r2SCAN meta-GGA predicts that InSc₃Sr₂O₈ (space group Cm) (+2.25% isotropic strain within the (100) plane) has a lowest Γ-point phonon frequency excluding acoustic modes (imaginary reported as negative) of 79.64 cm-1. r2SCAN meta-GGA predicts that Ag3AuZn3 (space group Cmmm) has a spectral width of the hyperbolic regime of 0.00 eV and a mean imaginary dielectric constant ε₂ due to interband transitions at wavelengths of 800 to 2500 nm of 56. MACE-MPA-0 (machine-learned potential) gives Mn₃Nb₂Sc (space group P4/mmm) (under 4 GPa pressure) a lowest Γ-point phonon frequency excluding acoustic modes (imaginary reported as negative) of 90.15 cm-1. HSE06 hybrid DFT gives beta-TaON (space group P2₁/c) a net spin moment of 0.00 Bohr magnetons per atom. r2SCAN+rVV10 predicts that YbPrSe₃ (space group Cmcm) (remark: 4f moments left out) has a d(log moment)/d(log volume) of -0.46 and a bulk modulus under hydrostatic loading of 64.8 GPa. r2SCAN+U predicts that Co₂Ag₂GeO₆ (space group C2/m) has a calculated lowest direct bandgap of 2.33 eV. PBE0 predicts that YSi2 (space group P6/mmm) has a formation energy of -0.50 eV atom⁻¹. r2SCAN+U shifted to the HSE06 gap gives Co2(PO4)Cl (space group C2/c) a zero-frequency electronic refractive index of 1.79, a high-frequency dielectric constant ε∞ of 3.19, a 589 nm refractive index of 1.81, a Δn (long-wavelength limit) of 0.047, a refractive-index anisotropy at 589 nm of 0.050 and an Abbe number Vd of 43. r2SCAN meta-GGA gives CaCu(CO3)2 (space group P-1) a pressure derivative of the band gap of -47.3 meV/GPa, a calculated hydrostatic deformation potential of the gap (dE_g/dlnV) of 3.39 eV, a calculated dE_g^dir/d ln V of 3.02 eV, a d(log moment)/d(log volume) of 0.12 and a bulk modulus under hydrostatic loading of 71.7 GPa. LDA (VWN) gives Pd₂USi₂ (space group I4/mmm) (+3.6% isotropic strain within the (001) plane) a density of states N(E) averaged over approximately EF ± 0.4 eV of 1.638 states/eV per atom and a largest on-site spin moment of 1.879 Bohr magnetons. As measured, unstrained Pd2USi2 (I4/mmm) has an ordered moment of 1.96 μB (powder, for U, 4.2 K, neutron diffraction). r2SCAN meta-GGA predicts that AuPtCaGe₂ (space group P4/nmm) has a Pt 5d orbital occupancy per atom of 9.0, an EF-referenced center of mass of the occupied Pt 5d partial DOS of -4.16 eV, an Au 5d orbital occupancy per atom of 9.6, an EF-referenced center of mass of the occupied Au 5d partial DOS of -5.04 eV, a Ge 4s orbital occupancy per atom of 1.6 and an EF-referenced center of mass of the occupied Ge 4s partial DOS of -9.00 eV. DD-RSH-CAM predicts that a Ge-on-Cd antisite defect in chalcopyrite CdGeP₂ has a (+2/+1) thermodynamic transition level above the valence band edge of 0.84 eV, a (+2/+1) thermodynamic transition level below the conduction band edge of 0.87 eV, a (+1/0) thermodynamic transition level above the valence band edge of 1.04 eV and a (+1/0) thermodynamic transition level below the conduction band edge of 0.66 eV. r2SCAN meta-GGA predicts that AuMoZrHf (space group P4mm) has an EFG asymmetry parameter η at the Hf site of 0.00, a principal EFG component Vzz at the Zr site of 3.34 ×10²¹ V/m² and an EFG asymmetry parameter η at the Zr site of 0.00. r2SCAN meta-GGA predicts that Pd₄LaAs₂ (space group Cmmm) has an absolute value of eQV_zz/h at the arsenic nucleus of 120 MHz and a highest NQR transition frequency for As of 60.2 MHz. r2SCAN+rVV10 predicts that WSeS (space group P-3m1) (evaluated at temperature T = 600 K) has a third-order force as a percentage of the second-order force for classical thermal displacements of 16, a four-phonon share of heat-carrying phonon scattering in per cent of 5 and a tunnelling contribution as a percentage of thermal conductivity of 0.00. r2SCAN+rVV10 with HSE06 band edges predicts that MnIr(112) on a Bi₂SiO₅(110) substrate (remark: this method failed a lab check: a barrier's change between two metals on one substrate) has a p-type Schottky barrier of 2.41 eV. HSE06 hybrid DFT predicts that C14H16N2O4 (space group Pc) has a calculated band-gap energy of 4.29 eV. r2SCAN+rVV10 predicts that C₄H₉NO (space group P2₁/c) has a pressure derivative of the band gap of -4.4 meV/GPa, a calculated hydrostatic deformation potential of the gap (dE_g/dlnV) of 0.05 eV, a calculated dE_g^dir/d ln V of -0.32 eV and a bulk modulus under hydrostatic loading of 11.4 GPa. HSE12 predicts that a thin (110)-oriented layer of RhMnZr₂ (≈11-Å-thick layer) (remark: doubtful) has a workfunction of 4.01 eV. r2SCAN meta-GGA predicts that PtRuWV (space group Pmmm) has a C11 of 397 GPa, a C12 of 221 GPa, a C13 of 267 GPa, a C22 of 491 GPa, a C23 of 198 GPa and a C33 of 419 GPa. r2SCAN+rVV10 gives amorphous Ge₁₇Se₆₈Te₁₅ (remark: a learned potential made the glass) a static dielectric constant (electronic + ionic) of 11.2. r2SCAN+rVV10 predicts that Si2C3 (space group Imm2) (at 3 GPa) has a density of states N(E) averaged over approximately EF ± 0.2 eV of 0.140 states/eV per atom. r2SCAN+U+rVV10 shifted to the HSE06 gap predicts that CrIrBr6 (space group C2) has a zero-frequency electronic refractive index of 2.28, a high-frequency dielectric constant ε∞ of 5.20, a 589 nm refractive index of 2.46, a Δn (long-wavelength limit) of 0.135, a refractive-index anisotropy at 589 nm of 0.188 and a lowest photon energy with direct absorption coefficient α_dir ≥ 1 μm⁻¹ of 2.46 eV. PBEsol+D3(BJ) predicts that Zn₂BeHgS₂Se₂ (space group P2) has a CBM effective mass of 0.12 m0. r2SCAN+rVV10 gives CdTe(110) grown on Ge(110) an ideal work of separation of 0.89 J m⁻², a minimum atom–atom distance between film and substrate of 2.53 Å and an interface dipole potential step ΔV of -0.48 eV. r2SCAN meta-GGA predicts that a (131)-oriented InScS₃ surface (space group C2/m) has a surface formation energy of 0.36 J m⁻². r2SCAN meta-GGA predicts that VGa₃O₇ (space group R3m) has a vibrational free energy at 50 K of 74 meV atom⁻¹, a vibrational free energy at 100 K of 72 meV atom⁻¹, a vibrational free energy at 200 K of 63 meV atom⁻¹, a vibrational free energy at 298 K of 48 meV atom⁻¹, a vibrational free energy at 600 K of -36 meV atom⁻¹ and a vibrational free energy at 1000 K of -200 meV atom⁻¹. r2SCAN + spin-orbit coupling gives hole-type charge carriers in Sr₂P₂TeO₉ (space group P-1) (remark: The holes are so heavy that they may hop rather than move in bands, which the calculation assumes) a maximum power factor divided by relaxation time at 300 K of 6.0 ×10¹⁰ W/(m K² s), a maximum power factor divided by relaxation time at 600 K of 6.1 ×10¹⁰ W/(m K² s) and a maximum power factor divided by relaxation time at 900 K of 6.2 ×10¹⁰ W/(m K² s). r2SCAN meta-GGA predicts that Ga₂IrNiCa (space group I-4m2) (remark: metallic, and in good metals electrons carry most of the heat) has a B/G of 2.30, a longitudinal speed of sound of 4.41 km/s, a speed of sound (transverse waves) of 2.31 km/s, a mean sound velocity vm of 2.59 km/s, a Debye temperature TD of 298 K and a minimum lattice contribution to the thermal conductivity of 0.75 W/(m·K). r2SCAN meta-GGA predicts that VNa₂OF₅ (space group P1) has a formation energy relative to the convex hull of 23 meV atom⁻¹, an atomisation energy per atom of 4.53 eV atom⁻¹ and a theoretical density of 2.47 g cm⁻³. HISS+SOC gives Zr₂CO (space group Pmma) a density of states N(E) averaged over approximately EF ± 0.2 eV of 0.201 states/eV per atom. r2SCAN meta-GGA gives MgAlTiS4 (space group Imma) a principal EFG component Vzz at the Mg site of 0.45 ×10²¹ V/m², an EFG asymmetry parameter η at the Mg site of 0.36, an absolute value of eQV_zz/h at the magnesium nucleus of 2.19 MHz, a highest NQR transition frequency for Mg of 0.640 MHz, a principal EFG component Vzz at the Al site of -0.35 ×10²¹ V/m² and an EFG asymmetry parameter η at the Al site of 0.65.